DFT results

Q: What does r2SCAN give for Sc5AsS5 [C2/m]?
A: The shear modulus of elasticity is 59.0 GPa, the tensile modulus is 144 GPa, the transverse contraction ratio is 0.22, the mass per unit volume is 3.52 g/cm3, the bulk modulus B is 85.9 GPa and the elastic anisotropy (universal index) is 0.44.

Task: estimate the r2SCAN result for Mn2Fe7 intermetallic [P-3m1].
Answer: bulk modulus B0 140 GPa

Task: estimate the r²SCAN+rVV10 result for NbCO4 [C2/m].
Answer: mass per unit volume 3.07 g/cm3, E_hull (compound itself excluded from the hull) 86 meV atom⁻¹ and E_coh per atom 6.46 eV atom⁻¹

Q: What does HSE06 give for barium gold oxide (Ba6Au2O) [P21/c]?
A: The calculated VBM–CBM gap is 0.00 eV.

Task: estimate the r²SCAN+rVV10 result for ZrNb2Pd3Zn6 [Imm2].
Answer: calculated VBM–CBM gap 0.00 eV

Task: estimate the r²SCAN+rVV10 result for Nb2LiOTe4Cl10 [P1].
Answer: nearest-neighbour bond length d(Nb–O) 1.84 angstrom, nearest-neighbour bond length d(Nb–Cl) 2.32 angstrom, nearest-neighbour bond length d(Li–Cl) 2.36 angstrom and nearest-neighbour Te–Te distance 2.72 angstrom

Task: estimate the r2SCAN result for orthorhombic perovskite TiCaO3.
Answer: isotropic shear modulus μ (Hill approximation) 112.9 GPa, Young's modulus E in the Hill approximation 282.9 GPa, polycrystalline Poisson's ratio ν (Hill average) 0.253, longitudinal sound velocity vl (polycrystalline) 9.180 km/s and transverse elastic wave velocity in the polycrystal 5.278 km/s
As measured, it has a shear modulus of 106 GPa (ultrasonic interferometry), a Poisson's ratio of 0.25 (perovskite), a longitudinal speed of sound of 8.84 km/s (orthorhombic, polycrystal) and a transverse speed of sound of 5.07 km/s (orthorhombic, polycrystal).

Task: estimate the phonons alone in PBEsol, with the spins held in order, at 300 K result for NiAs-type CrTe (remark: relaxed again to a c axis 8% shorter than its try's).
Answer: phonon contribution to the electrical resistivity at 300 K 34.67 μΩ-cm and electron mean free path due to electron-phonon scattering at 300 K 4.3 nm
Measurements on it find a resistivity of 500 μΩ cm (B8_1 (NiAs type), 298 K).

Q: What does r2SCAN give for Hf3SiO8 [P-43m] (remark: signs depend on the cell's orientation)?
A: The linear EO (Pockels) coefficient r41 is 1.77 pm/V.

Task: estimate the r2SCAN result for thallium plutonium oxide (Tl6PuO12) [R-3].
Answer: number of 5f electrons per plutonium atom in filled states 4.7, centroid of the occupied Pu 5f PDOS (EF = 0) -3.16 eV, number of 2p electrons per oxygen atom in filled states 4.7 and centroid of the occupied O 2p PDOS (EF = 0) -3.74 eV

Q: What does r2SCAN give for the (100) surface of lanthanum iridium boride (LaIr4B4) [P42/n] (top layer La, then Ir)?
A: The vacuum work function is 2.32 eV.

Task: estimate the HSE06 result for the tellurium 3d5/2 core state in rubidium mercury telluride (Rb2Hg3Te4) [Pbcn].
Answer: core-level-to-VBM binding energy difference 568.61 eV